Tm2Ge2O7 (P41212, Z = 4) was studied experimentally, and its unit cell volume equals 560 Å³.
W2B (CuAl2 type, I4/mcm, Z = 4, X-ray powder diffraction) was studied experimentally, and its unit cell volume equals 147 Å³.
As measured, Ca2Pb3(AsO4)3Cl (hedyphane, P63/m, 42 atoms per cell) is found to have a unit cell volume of 640 Å³.
BiBO3 (P21/c, Z = 4, diffraction) was studied experimentally, and its unit cell volume equals 262 Å³.
As measured, WB (B_g (MoB type), I41/amd, 16 atoms per cell) is found to have a unit cell volume of 163 Å³.
As measured, KAlSi2O6 (leucite, tetragonal low-temperature form, I41/a, 160 atoms per cell, powder, 298 K, X-ray diffraction) is found to have a unit cell volume of 2350 Å³.
As measured, CeRh6Ge4 (hexagonal, P-6m2, Z = 1, 4 K, neutron powder diffraction) is found to have a unit cell volume of 170 Å³.
As measured, H16PtC6N4Cl4 (P21/c, Z = 2, 150 K, diffraction) is found to have a unit cell volume of 688 Å³.
NiTa2O6 (tetragonal, FeTa2O6 type, P42/mnm, Z = 2) was studied experimentally, and its unit cell volume equals 202 Å³.
CuH (wurtzite (B4), P63mc, Z = 2) was studied experimentally, and its unit cell volume equals 34 Å³.
Cu4O3 (paramelaconite, I41/amd, Z = 4) was studied experimentally, and its unit cell volume equals 338 Å³.
As measured, LaH2 (cubic, Fm-3m, Z = 4, 0 K) is found to have a unit cell volume of 182 Å³.
Ba2InSbO6 (cubic, Fm-3m, 40 atoms per cell, doubled cell) was studied experimentally, and its unit cell volume equals 565 Å³.
As measured, TiGaNi (P-62m, Z = 3, diffraction) is found to have a unit cell volume of 127 Å³.
As measured, Ba2S3 (I41md, 20 atoms per cell, experimental cell quoted from ICSD 70058) is found to have a unit cell volume of 596 Å³.
Mn(SbO2)2 (P42/mbc, Z = 4, 300 K, neutron powder diffraction) was studied experimentally, and its unit cell volume equals 455 Å³.
As measured, K2Na2Eu4Ta2O13 (C2/c, 92 atoms per cell, 294 K, diffraction) is found to have a unit cell volume of 1370 Å³.
As measured, LaCo2P2 (I4/mmm, 10 atoms per cell) is found to have a unit cell volume of 161 Å³.
Cs2HgBr4 (Pna21, Z = 4, 295 K, diffraction) was studied experimentally, and its unit cell volume equals 1140 Å³.
C3H5NCl (P-1, 20 atoms per cell, 100 K, diffraction) was studied experimentally, and its unit cell volume equals 196 Å³.
As measured, BaFe12O19 (magnetoplumbite (M-type), P63/mmc, Z = 2, 298 K) is found to have a unit cell volume of 698 Å³.
As measured, CaPtO3 (Cmcm, 20 atoms per cell) is found to have a unit cell volume of 228 Å³.
H5C6N2Cl (P-1, Z = 2, 123 K, diffraction) was studied experimentally, and its unit cell volume equals 353 Å³.
As measured, C13H18Cl2FeN4O (P1, Z = 1, 110 K, diffraction) is found to have a unit cell volume of 402 Å³.